Simulation summary

Lu3PS3 (Pm-3m) by HISS -> calculated band gap by HISS 1.32 eV, calculated excess of the least direct gap over the band gap by HISS 0.00 eV
RhPSe (Pca21) by HISS -> calculated band gap by HISS 2.15 eV, calculated excess of the least direct gap over the band gap by HISS 0.47 eV
SrCaSn (Pnma) by HISS -> calculated band gap by HISS 0.77 eV, calculated excess of the least direct gap over the band gap by HISS 0.00 eV
RbScZnPo3 (Cmcm) by HISS -> calculated band gap by HISS 1.61 eV, calculated excess of the least direct gap over the band gap by HISS 0.00 eV
CsKNiAs2 (Cmcm) by HISS -> calculated band gap by HISS 1.95 eV, calculated excess of the least direct gap over the band gap by HISS 0.33 eV
defect chalcopyrite CdIn2Te4 (I-4) by HISS -> calculated band gap by HISS 1.95 eV, calculated excess of the least direct gap over the band gap by HISS 0.00 eV; vs measured: band gap 1.27 eV (optical absorption)